First-principles data

Formula & Symmetry & System & Theory & Magnetic moment per atom [μB per atom] & experiment \\
\hline
Cr2NiPtN & P4/mmm & - & HSE & 1.6 & - \\
L10 NiFe & - & shear strain of +4.5% between the [001] and [110] directions & DFT-LDA & 1.5 & unstrained Fe0.5Ni0.5 (alloy, Fm-3m): saturation moment per atom 1.69 μB (experimental value quoted from Swartzendruber et al.) \\
MgSn2Sb2 & R-3m & - & r2SCAN+rVV10 & 0.0 & - \\
TiGeSe3 & P-1 & - & r2SCAN+rVV10 & 0.0 & - \\
Ce2NOCl & P3m1 & 100% unlike-species pairs, P3m1 ordering & GGA-PBEsol & 0.4 & - \\
CaCoSn & P4/nmm & - & GGA-PBEsol & 0.2 & - \\
Ag2MnSnS4 & I-4 & - & r²SCAN & 0.0 & - \\
HfCr3Pt12 & P4/mmm & - & r²SCAN & 0.6 & - \\